LiAlSi (F-43m) was studied in PBEsol, where its lattice constant a equals 5.900 Å, its crystal density equals 2.006 g/cc and its ⟨dNN⟩ equals 2.555 Å. Experiment gives it a = 5.922 Å (MgAgAs type).

Within r²SCAN+rVV10, rock-salt YSe (Fm-3m) is found to have a minimum plasma frequency over polarization directions of 6.53 eV, a solar absorptance αs (flat surface) of 28 %, a plasmonic FOM (−Re ε/Im ε) at 633 nm of 2.89, a reflectivity at 633 nm of 79 %, a T_vis (daylight, 10 nm thick film) of 79 % and a polarization-dependent reflectance difference (633 nm) of 0 points.

Na3OCl (Pm-3m) (+1.5% biaxial strain in the (001) plane) was studied in optB86b-vdW, where its volume per atom equals 18.5 Å3/atom. Experiment gives unstrained Na3OCl (Pm-3m) a volume of 18.18 Å³/atom (diffraction).

CaC2-I (I4/mmm) (-3% uniaxial strain parallel to [110]) was studied in r2SCAN, where its ΔE vs. the undeformed cell equals 5.675 meV atom⁻¹ and its stress along the uniaxial loading direction (positive for tension) equals -3.863 GPa.